Q: What does HSE06 give for GaBAs2 (space group P-4m2) (+2.4% biaxial strain in the (001) plane, other dimensions held)?
A: The computed bandgap is 1.33 eV.

Task: estimate the PBE+D4 result for AuGa₂ (space group Fm-3m) (+1.5% uniaxial strain along [001]).
Answer: electronic density of states near the Fermi level (within about 0.2 eV) 0.312 states/eV per atom, mean Fermi speed 11.04 10⁵ m/s, total energy per atom referenced to zero strain 0.667 meV atom⁻¹ and uniaxial stress σ (positive in tension) 0.719 GPa

Q: What does r2SCAN give for Cu₂Cd(CN)₄ (space group C2/m)?
A: The average volume per atom is 16.8 Å³/atom.

Task: estimate the r2SCAN+U result for AgCoF₃ (space group R-3).
Answer: ρ_calc 5.35 g/cm³ and energy relative to the most stable decomposition products 32 meV atom⁻¹

Task: estimate the r2SCAN+rVV10 result for Cs4MnZr2Cl12 (space group P3m1) (remark: the magnetic order is undecided).
Answer: largest atom-resolved magnetic moment 4.24 μ_B, μ_0M_s 0.00 T and magnetic energy difference ΔE = E_other − E_FM (lowest-energy other order) -1 meV per magnetic atom

Task: estimate the r2SCAN result for Ga₂HfTe₄ (space group R-3m).
Answer: E_f -0.67 eV/atom

Q: What does r2SCAN give for Ti₃Fe₃CoAl (space group Pmm2) (remark: the magnetic order is undecided)?
A: The net spin moment is 0.01 μB per atom.

Q: What does WC+SOC give for NaIn₃ (space group Pm-3m) (remark: doubtful: the k-mesh, or the interpolation on it, may be too coarse)?
A: The electronic density of states near the Fermi level (within about 0.2 eV) is 0.491 states/eV per atom.

Q: What does PBE+D3(BJ) give for Cd₂AsBr (space group R3m) (remark: doubtful: the cell is unstable against strain in DFT)?
A: The single-crystal elastic constant C11 is 48.34 GPa, the single-crystal elastic constant C12 is 53.25 GPa, the single-crystal elastic constant C13 is 12.68 GPa, the single-crystal elastic constant C33 is 34.06 GPa and the single-crystal elastic constant C44 is 4.02 GPa.

Task: estimate the r2SCAN result for half-Heusler LiAlSn (space group F-43m).
Answer: E_f -0.23 eV/atom

Q: What does r2SCAN give for Ti₂NbAl (space group Fm-3m)?
A: The E_f is -0.25 eV/atom.

In experiments on TiO2 (I41/amd), the thermal conductivity is 13.9 W/(m K) (film, 345 nm, in the basal plane, 295 K, beam-offset time-domain thermoreflectance) and the thermal conductivity is 4.3 W/(m K) (film, 345 nm, along c, 295 K, time-domain thermoreflectance). In experiments on TiO2 (anatase, I41/amd), the thermal conductivity is 5.7 W/(m K) (300 nm polycrystalline sputtered film, through-thickness, electrical conductivity below 3 S/m, pulsed light heating thermoreflectance).
Task: estimate the PET-OMAD-S (machine-learned potential) result for anatase TiO2 (space group I41/amd) (at 3 GPa).
Answer: minimum optical phonon frequency ω_min at the Γ point (imaginary modes negative) 134.5 cm⁻¹, κ_l,avg (300 K) 9.468 W/mK, κ_L (⊥ c, 300 K) 11.30 W/mK, phonon thermal conductivity along the c-axis at 300 K 5.797 W/mK and directionally averaged lattice thermal conductivity at 300 K without isotope scattering 9.497 W/mK

Q: What does r2SCAN give for a thin film exposing the (110) face of Pt₂CdZn (about 8 Å thick)?
A: The computed bandgap is 0.00 eV.

Task: estimate the r2SCAN result for LiAl(CN₂)₂ (space group Pbcn).
Answer: E_f -0.65 eV/atom

Q: What does r2SCAN+rVV10 give for FrYS₂ (space group R-3m)?
A: The ρ_calc is 5.31 g/cm³.

Q: What does r2SCAN+D4 give for hydronium nitrate (space group R3)?
A: The net spin moment is 0.00 μB per atom.

Task: estimate the r2SCAN result for LiGeCl3 (space group P63).
Answer: ω_max(Γ) without LO-TO splitting 351 cm⁻¹, wavenumber of the most intense Raman band in the 120–400 cm⁻¹ region 135 cm⁻¹, Raman efficiency of the most intense line between 120 and 400 cm⁻¹ 415.7 10⁻⁹ per cm and steradian, total Raman dS/dΩ (non-LO modes, 120–400 cm⁻¹) 1198.7 10⁻⁹ per cm and steradian and integrated intensity of the strongest Raman peak between 120 and 400 cm⁻¹ relative to the whole spectrum 21 %

Q: What does r2SCAN+rVV10 give for Gd3NCl6 (space group C2/m)?
A: The ρ_calc is 4.41 g/cm³, the energy relative to the most stable decomposition products is 49 meV atom⁻¹ and the cohesive energy (E_coh) is 5.07 eV/atom.

Experimentally, WSi2 (I4/mmm) has a volume of 13.48 Å³/atom (diffraction).
Q: What does r2SCAN give for alpha-tungsten disilicide?
A: The average volume per atom is 13.4 Å³/atom.

Q: What does PBEsol, at 300 K with vibrations give for BaB2C5 (space group C2)?
A: The atomic volume at 300 K with phonon contributions (PBEsol) is 13.26 Å³/atom.

Task: estimate the r2SCAN result for TlAu2VO4 (space group P-421c).
Answer: average volume per atom 18.6 Å³/atom

Q: What does r2SCAN+rVV10 give for lead metaniobate (space group P-31m)?
A: The E_f is -2.61 eV/atom.

Q: What does PBEsol, harmonic give for CsPaSe₃ (space group Pm-3m) (element: Cs)?
A: The lowest Γ-point optical phonon frequency (PBEsol, negative if imaginary) is 53 cm⁻¹, the PBEsol maximum zone-center phonon frequency without the nonanalytic term is 187 cm⁻¹, the lowest phonon frequency at cell-doubling q-points (PBEsol, negative if imaginary) is 27 cm⁻¹, the most negative imaginary-mode wavenumber calculated with the PBEsol functional (0 if none) is 0 cm⁻¹, the highest phonon frequency calculated with PBEsol is 259 cm⁻¹ and the ⟨ω_ph⟩ from PBEsol is 96 cm⁻¹.

Task: estimate the optB86b-vdW result for KSrSF (space group P4/mmm).
Answer: net spin moment 0.00 μB per atom

Task: estimate the r2SCAN result for Cu₂BeHfTe₄ (space group P-42m).
Answer: average volume per atom 26.7 Å³/atom

Q: What does r2SCAN+rVV10 give for K₂GeTeO₆ (space group R3)?
A: The ρ_calc is 4.43 g/cm³, the energy relative to the most stable decomposition products is -12 meV atom⁻¹ and the cohesive energy (E_coh) is 4.26 eV/atom.

Q: What does PBEsol, Reuss's bound at 300 K give for PmInTe₂ (space group R-3m)?
A: The PBEsol-calculated K_Reuss at 300 K is 29 GPa.

Task: estimate the PBEsol with the coupling to phonons result for ReTc₃ (space group P-6m2).
Answer: electronic heat capacity coefficient γ_el 14.89 mJ/(mol K²)

Q: What does r2SCAN+rVV10 give for InRhSe₂Cl₂ (space group P2₁/m)?
A: The ρ_calc is 5.22 g/cm³, the energy relative to the most stable decomposition products is 100 meV atom⁻¹ and the cohesive energy (E_coh) is 3.62 eV/atom.

Task: estimate the r2SCAN result for Zr₆CuGa (space group Pm-3).
Answer: ρ_calc 6.95 g/cm³, energy relative to the most stable decomposition products 81 meV atom⁻¹, cohesive energy (E_coh) 5.28 eV/atom and N(E_F) 0.97 per eV per atom

Task: estimate the PET-MAD-S 1.6 (machine-learned potential) result for B₂NP (space group P-4m2).
Answer: bulk modulus K 228 GPa

Q: What does r2SCAN give for Cd3TeO6 (space group P21/c)?
A: The ρ_calc is 7.42 g/cm³, the energy relative to the most stable decomposition products is 10 meV atom⁻¹ and the cohesive energy (E_coh) is 3.56 eV/atom.